Computed values

| Formula | Symmetry | Method | Remark | Result | experiment |
|---|---|---|---|---|---|
| L21 Co₂MnGe | - | PBEsol+SOC | - | average DOS within approximately ±0.2 eV of the Fermi level 0.312 states/eV per atom; highest spin moment of any atom 2.993 μ_B; largest single-atom μ_orb (magnitude) 0.028 μ_B | ordered moment 3.25 μB (for Mn, XMCD) |
| La4Ag2AuIn | R-3m | DFT-r2SCAN | metallic, and in good metals electrons carry most of the heat | B/G 3.81; speed of longitudinal sound waves 3.13 km/s; transverse elastic wave velocity v_t 1.38 km/s; average sound speed v_avg 1.56 km/s; θ_D 152 K; minimum lattice thermal conductivity κ_min 0.35 W/(m·K) | - |
| Ac2GeI2 | P-3m1 | r2SCAN+rVV10 | - | DOS effective mass m_d* of the conduction band 1.2 m_e; effective density of states in the conduction band at room temperature 3.2e+19 cm^-3; gap to the next-higher conduction band 2.05 eV; effective hole mass 0.93 m_e; m_dh* 4.6 m_e; effective density of states for holes at room temperature 2.5e+20 cm^-3 | - |
| cubic Sc₄RhGa₁₂ intermetallic | Im3̄m | DFT-r2SCAN | - | superconducting transition temperature for μ* = 0.10 0.17 K; superconducting transition temperature for μ* = 0.16 0.00 K | - |